| Crystal | Symmetry | Case | lab value | Theory | Result |
|---|---|---|---|---|---|
| CaFe2Si4O12 | #5 | - | - | r2SCAN+U | elastic constant C46 2.7 GPa |
| Gd2InSbO7 | Imma | - | Gd2InSbO7 (cubic pyrochlore, Fd-3m): band gap 2.9 eV (powder, UV-visible absorption) | HSE | calculated band gap 3.95 eV |
| Au6SnGe3Si6P12 | #160 | temperature: 300 | - | HSE | largest principal value of the lattice thermal conductivity tensor at room temperature (HSE06, phonon BTE) 0.61 W m-1 K-1; isotopically pure mean κL at room temperature (HSE06, BTE) 0.47 W m-1 K-1; four-phonon scattering fraction for heat-carrying phonons at room temperature (BTE, HSE06) 20.1 %; phonon MFP at 50% of cumulative κL at room temperature from the HSE06 Boltzmann transport equation 1.4 nm; κ_lat (a axis, 300 K, HSE06 BTE) 0.38 W m-1 K-1; κ_lat along the b axis at room temperature from the phonon Boltzmann equation in HSE06 0.38 W m-1 K-1 |
| Zn2PdO4 | #74 | holes | - | HSE06+SOC | thermopower at 900 K for a doping level of 1e+18 cm⁻³ 723 uV/K; thermopower at 900 K for a doping level of 1e+19 cm⁻³ 526 uV/K; thermopower at 900 K for a doping level of 1e+20 cm⁻³ 330 uV/K; thermopower at 900 K for a doping level of 1e+21 cm⁻³ 154 uV/K |
| WPt6Ag | P4/mmm | - | - | r²SCAN | absorptive part of the interband relative permittivity at 3 eV 19; absorptive part of the interband relative permittivity at 5 eV 6.7 |
| Ba3Pd4As4 | #47 | - | - | r²SCAN | mean imaginary part of the interband dielectric function from 800 to 2500 nm 14 |
| FrRbAg2Te2 | #164 | - | - | GGA-PBEsol | elastic Debye temperature θD 158.5 K |
| Sr3CuIrO6 | C2/c | - | - | r²SCAN | shear modulus G 53.4 GPa; modulus of elasticity in tension 138 GPa; Poisson's ratio 0.29; density 6.73 g/cm^3; bulk modulus 110 GPa; A^U 0.25 |
| ZnO | - | Si at the Zn position next to N at the O position | - | HSE | complex binding energy (positive if bound) for EF = Ev + Eg/2 1.58 eV; complex binding energy (positive if bound) for n-type limit, EF = Ec 1.70 eV; complex binding energy (positive if bound) for neutral defects 2.84 eV |
| Ba2PdAu4Ga3 | #115 | - | - | r²SCAN | n(Ba 5p) per atom summed over filled states 6.0; centre of gravity of the occupied Ba 5p states with respect to the Fermi energy -13.50 eV; n(Pd 4d) per atom summed over filled states 9.5; centre of gravity of the occupied Pd 4d states with respect to the Fermi energy -2.15 eV; n(Au 5d) per atom summed over filled states 9.6; centre of gravity of the occupied Au 5d states with respect to the Fermi energy -4.81 eV |
| Rb3FeO3 | #12 | - | - | r2SCAN+U | NN Fe–O separation 1.86 angstrom; NN Rb–O separation 2.70 angstrom |
| CoTi6N4 | #63 | - | - | r²SCAN | n(Co 3d) per atom summed over filled states 7.9; centre of gravity of the occupied Co 3d states with respect to the Fermi energy -2.29 eV; n(Ti 3d) per atom summed over filled states 2.7; centre of gravity of the occupied Ti 3d states with respect to the Fermi energy -3.02 eV; n(N 2p) per atom summed over filled states 4.2; centre of gravity of the occupied N 2p states with respect to the Fermi energy -5.45 eV |